Compound & Space group & System & Functional & Result & experiment \\
\hline
YScZr & P3m1 & - & SevenNet-l3i5 (machine-learned potential) & frequency of the lowest Γ-point optical mode (negative values denote imaginary frequencies) 56.12 cm^-1 & - \\
MgZn$_2$Se$_3$ & P3m1 & - & GGA-PBEsol & frequency of the lowest Γ-point optical mode (negative values denote imaginary frequencies) 44.36 cm^-1; average high-frequency dielectric constant 6.472; average lattice thermal conductivity at 300 K 11.77 W m-1 K-1; phonon thermal conductivity perpendicular to the c-axis at 300 K 12.50 W m-1 K-1; c-axis lattice thermal conductivity at 300 K 10.30 W m-1 K-1; orientation-averaged phonon thermal conductivity at 300 K for isotopically pure material 12.30 W m-1 K-1 & MgZn2Se3 (alloy, P63mc): thermal conductivity = 2.287 W/(m K) (295 K, photopyroelectric calorimetry) \\
InScCu4 & F-43m & - & MACE-MPA-0 (machine-learned potential) & frequency of the lowest Γ-point optical mode (negative values denote imaginary frequencies) 86.22 cm^-1 & - \\
Zr$_6$GaSi & P$\bar{6}$m2 & - & PET-OMAD-S (machine-learned potential) & frequency of the lowest Γ-point optical mode (negative values denote imaginary frequencies) 74.27 cm^-1 & - \\
BeHg$_3$S$_2$Te$_2$ & R3m & - & r²SCAN & frequency of the lowest Γ-point optical mode (negative values denote imaginary frequencies) 10.89 cm^-1 & - \\
AuHg$_2$GaTe$_4$ & I$\bar{4}$ & - & MACE-MPA-0 (machine-learned potential) & frequency of the lowest Γ-point optical mode (negative values denote imaginary frequencies) 25.28 cm^-1 & - \\
AgNi2VS4 & P-42m & +2.4% uniaxial strain along [110] & MACE-MPA-0 (machine-learned potential) & frequency of the lowest Γ-point optical mode (negative values denote imaginary frequencies) 45.95 cm^-1 & - \\
BaNiZnF$_6$ & P312 & - & WC & frequency of the lowest Γ-point optical mode (negative values denote imaginary frequencies) 65.92 cm^-1 & - \\
KNa2As & R3m & - & PET-MAD-S 1.6 (machine-learned potential) & frequency of the lowest Γ-point optical mode (negative values denote imaginary frequencies) 68.71 cm^-1 & - \\
ordered Cd$_{0.75}$Zn$_{0.25}$Se$_{0.75}$Te$_{0.25}$ & Pm & -1.6% isotropic strain within the (010) plane & GGA-PBEsol & frequency of the lowest Γ-point optical mode (negative values denote imaginary frequencies) 32.17 cm^-1 & - \\
TiSi$_4$C$_5$ & P3m1 & - & GFN1-xTB (tight binding) & frequency of the lowest Γ-point optical mode (negative values denote imaginary frequencies) 99.73 cm^-1 & - \\
ordered LiIn$_{0.5}$Al$_{0.5}$SSe & C2 & - & GGA-PBEsol & frequency of the lowest Γ-point optical mode (negative values denote imaginary frequencies) 75.16 cm^-1; average high-frequency dielectric constant 5.235; orientationally averaged refractive index in the long-wavelength limit 2.288 & - \\
NbTi$_2$AlB & P4/mmm & with the lattice vectors of HfTi$_2$AlB & r²SCAN & frequency of the lowest Γ-point optical mode (negative values denote imaginary frequencies) 152.0 cm^-1 & - \\
Pb$_4$CdS$_5$ & R$\bar{3}$m & - & r²SCAN & frequency of the lowest Γ-point optical mode (negative values denote imaginary frequencies) 31.97 cm^-1 & - \\
Ge$_3$Si$_2$C & I$\bar{4}$m2 & - & BEEF-vdW & frequency of the lowest Γ-point optical mode (negative values denote imaginary frequencies) 89.23 cm^-1 & - \\
Y$_2$CuNi & P4/mmm & - & GGA-PBEsol & frequency of the lowest Γ-point optical mode (negative values denote imaginary frequencies) 87.99 cm^-1; phonon-limited basal-plane resistivity at 300 K 20.02 μΩ-cm; phonon-induced electrical resistivity in the c direction at 300 K 21.15 μΩ-cm; electron-phonon coupling parameter 0.521; average distance an electron travels between collisions at 300 K 4.680 nm & - \\